With DFT-PBEsol, we obtain for intermetallic Li3In [#123] a phonon contribution to the resistivity at T = 300 K along the best-conducting axis of 13.47 μΩ-cm, a ratio of the resistivity along the least conductive direction to that along the most conductive of 1.49, a ρph(77 K) from Ziman's resistivity formula of 3.09 μΩ-cm, a phonon-limited (1/ρ)(dρ/dT) at T = 300 K of 0.364 % per K, a Drude transport lifetime τtr at T = 300 K of 7.3 fs and an unscreened plasma energy ħω_p calculated with the PBEsol functional of 6.24 eV. Calculations on laurite (RuS2) with DFT-PBEsol yield a cell volume per atom of 14.5 A^3/atom. Experiment gives it a volume of 14.72 Å³/atom (diffraction).